[r²SCAN] Cr2MnCo (space group Pmmm): ρλ along the worst axis = 25.4 ×10⁻¹⁶ Ω m², transport spin polarization = 49 %
[PET-OMat-S (machine-learned potential)] rhombohedral InNaTe2 (space group #166): volume per atom = 31.3 Å3/atom [experimental value: InNaTe2 (I4/mcm): volume = 31.53 Å³/atom (diffraction)]
[r²SCAN] hexagonal NSi3Ta5 (space group #193): DOS at the Fermi level (SOC included) = 0.33 per eV per atom, atomization energy per atom with SOC = 7.00 eV atom⁻¹
[r²SCAN] orthorhombic CFe11TiY (space group #44): magnetic moment on the yttrium atom = -0.17 μ_B, magnetic moment on the titanium atom = -1.04 μ_B, magnetic moment on the carbon atom = -0.15 μ_B
[r²SCAN] cubic CZr2, (100) slab, top layer CZr2, then CZr2: specific surface energy = 1.84 J/m^2
[r2SCAN+rVV10 with HSE06 band edges] tetragonal Ba2Se2Te (space group #139), Br on the Se site: zero-phonon line energy E_ZPL for capture of a hole by the defect with charge 0 = 0.95 eV, E_rel (h⁺ capture at q = 0) = 0.85 eV, average phonon energy for hole capture in charge state 0 = 16 meV, lower bound on the Huang–Rhys factor S for hole capture in charge state 0 = 51.6, classical hole capture barrier (q = 0) = 0.00 eV
[r2SCAN+rVV10] orthorhombic AuKMgSe2 (space group #67): hole mass along the a-axis = 0.48 m0, effective mass of holes in the c direction = 1.5 m0, hole effective mass along b = 1.8 m0
[r2SCAN+rVV10] monoclinic BrCl4La4N (space group #12): Br 4p orbital occupancy per atom = 5.3, occupied Br 4p band center relative to the Fermi level = -5.20 eV, Cl 3p orbital occupancy per atom = 5.3, occupied Cl 3p band center relative to the Fermi level = -5.77 eV
[r²SCAN] orthorhombic BaHo2O5Zn (space group #62): Ba 5p orbital occupancy per atom = 5.9, occupied Ba 5p band center relative to the valence band maximum = -11.37 eV, Ho 5d orbital occupancy per atom = 1.3, occupied Ho 5d band center relative to the valence band maximum = -2.92 eV, Zn 3d orbital occupancy per atom = 9.9, occupied Zn 3d band center relative to the valence band maximum = -5.14 eV
[r²SCAN] monoclinic C8Si6TaV (space group #6), +3% uniaxial strain along [100]: net spin moment = 0.07 μB/atom
[vdW-DF3-opt1] Li3AgI4 (space group Amm2): calculated bandgap energy = 2.68 eV
[r²SCAN] orthorhombic BCoNi2 (space group #63): bare plasma frequency ω_pl = 4.89 eV, r.m.s. Fermi speed = 3.52 ×10⁵ m/s, λ × ρ_0 = 8.60 ×10⁻¹⁶ Ω m², minimum plasma frequency = 4.69 eV, largest intraband plasma frequency = 5.10 eV, product of bulk resistivity and mean free path (ρ_0λ) along the optimal axis = 7.77 ×10⁻¹⁶ Ω m²
[HSE] orthorhombic AuPd2 (space group #71) (remark: doubtful: it includes the strain energy of another functional's geometry): ΔE_f = -0.09 eV atom⁻¹
[r2SCAN+DMFT at 600 K with a fixed double counting, paramagnetic] cubic AlMn8Ti7 (space group #221), double counting: fixed, bands: r2scan, kelvin: 600: E_g (DMFT, paramagnetic) = 0.0 eV, maximum single-axis long-lived local moment of the paramagnetic phase from DMFT = 0.69 μ_B, maximum root-mean-square z component of the instantaneous local moment in DMFT = 2.01 μ_B
[r2SCAN shifted to the HSE06 gap] orthorhombic BiO7Ru2Y (space group #74): calculated excess of the optical onset over the energy gap = 0.15 eV, photon energy hν at the 10 per micron onset of direct absorption = 1.58 eV, linear absorption coefficient (direct transitions, 589 nm) = 33 per μm, maximum theoretical PV efficiency for a 0.5-micrometer-thick absorber (direct absorption only) = 27.5 %
[r²SCAN] monoclinic C4Nb5Zr (space group #12) (remark: metallic, and in good metals electrons carry most of the heat): Pugh ratio (K/G) = 2.12, v_l = 7.10 km s⁻¹, transverse sound velocity = 3.82 km s⁻¹, average elastic wave velocity v_m = 4.27 km s⁻¹, θ_Debye = 533 K, minimum lattice thermal conductivity κ_min = 1.4 W/m-K